Calculated properties

Sr3SbAs2 in P-62m was studied in r²SCAN+rVV10, where its B/G equals 1.74, its longitudinal sound velocity vL equals 4.00 km/s, its vt equals 2.28 km/s, its average acoustic velocity equals 2.54 km/s, its θD equals 236 K and its minimum lattice thermal conductivity equals 0.47 W m⁻¹ K⁻¹. Within DFT-r2SCAN, MgZn₃W₄O₁₆ in P2, monoclinic is found to have a B/G of 2.70, a longitudinal sound velocity vL of 5.55 km/s, a vt of 2.76 km/s, an average acoustic velocity of 3.10 km/s, a θD of 416 K and a minimum lattice thermal conductivity of 1.2 W m⁻¹ K⁻¹. Within DFT-r2SCAN, HfNbO4 in P21/c is found to have a B/G of 2.69, a longitudinal sound velocity vL of 6.82 km/s, a vt of 3.40 km/s, an average acoustic velocity of 3.81 km/s, a θD of 491 K and a minimum lattice thermal conductivity of 1.4 W m⁻¹ K⁻¹. Within DFT-r2SCAN, ZrAsO₄ in Cm, monoclinic is found to have a B/G of 1.72, a longitudinal sound velocity vL of 5.42 km/s, a vt of 3.11 km/s, an average acoustic velocity of 3.45 km/s, a θD of 418 K and a minimum lattice thermal conductivity of 1.1 W m⁻¹ K⁻¹. Within r²SCAN+rVV10, C₁₀H₈MnO₆ in C2/c, monoclinic is found to have a B/G of 2.49, a longitudinal sound velocity vL of 3.57 km/s, a vt of 1.83 km/s, an average acoustic velocity of 2.05 km/s, a θD of 282 K and a minimum lattice thermal conductivity of 0.86 W m⁻¹ K⁻¹. Within r²SCAN+rVV10, C₁₀H₈N₆O₄Tl₂ in P2₁/c, monoclinic is found to have a B/G of 3.25, a longitudinal sound velocity vL of 3.03 km/s, a vt of 1.42 km/s, an average acoustic velocity of 1.59 km/s, a θD of 213 K and a minimum lattice thermal conductivity of 0.66 W m⁻¹ K⁻¹. Within DFT-r2SCAN, V₅Si₃N in P6₃/mcm, hexagonal (remark: metallic, and in good metals electrons carry most of the heat) is found to have a B/G of 1.54, a longitudinal sound velocity vL of 8.54 km/s, a vt of 5.04 km/s, an average acoustic velocity of 5.58 km/s, a θD of 730 K and a minimum lattice thermal conductivity of 2.0 W m⁻¹ K⁻¹. Within r²SCAN+rVV10, VSe₂ (vanadium diselenide) in R3m, rhombohedral is found to have a B/G of 1.70, a longitudinal sound velocity vL of 3.70 km/s, a vt of 2.12 km/s, an average acoustic velocity of 2.36 km/s, a θD of 256 K and a minimum lattice thermal conductivity of 0.59 W m⁻¹ K⁻¹. Experimentally, VSe2 (1T, charge density wave state, P-3m1) has a Debye temperature of 213 K (calorimetric, relaxation calorimetry). Within DFT-r2SCAN, Ca₂LaAg₂Al₇ in R-3m, rhombohedral (remark: metallic, and in good metals electrons carry most of the heat) is found to have a B/G of 1.50, a longitudinal sound velocity vL of 5.75 km/s, a vt of 3.41 km/s, an average acoustic velocity of 3.78 km/s, a θD of 411 K and a minimum lattice thermal conductivity of 0.93 W m⁻¹ K⁻¹. Within DFT-r2SCAN, UMn₂ in Fd-3m, cubic (remark: metallic, and in good metals electrons carry most of the heat) is found to have a B/G of 1.03, a longitudinal sound velocity vL of 3.63 km/s, a vt of 2.36 km/s, an average acoustic velocity of 2.59 km/s, a θD of 304 K and a minimum lattice thermal conductivity of 0.72 W m⁻¹ K⁻¹. Within r²SCAN+rVV10, tellurium-I is found to have a B/G of 1.57, a longitudinal sound velocity vL of 2.72 km/s, a vt of 1.60 km/s, an average acoustic velocity of 1.77 km/s, a θD of 162 K and a minimum lattice thermal conductivity of 0.31 W m⁻¹ K⁻¹. In the lab, it shows a longitudinal speed of sound of 2610 m/s, or 2.61 km/s (hexagonal, 293 K), a transverse speed of sound of 1.41 km/s (polycrystal, 98% dense, ultrasonic pulse-echo) and a Debye temperature of 152 K (calorimetric, low-temperature limit). ordered Mg₁.₅Zn₀.₅Cu in P4/mmm, tetragonal was studied in DFT-r2SCAN (remark: metallic, and in good metals electrons carry most of the heat), where its B/G equals 1.95, its longitudinal sound velocity vL equals 5.04 km/s, its vt equals 2.78 km/s, its average acoustic velocity equals 3.10 km/s, its θD equals 367 K and its minimum lattice thermal conductivity equals 0.93 W m⁻¹ K⁻¹.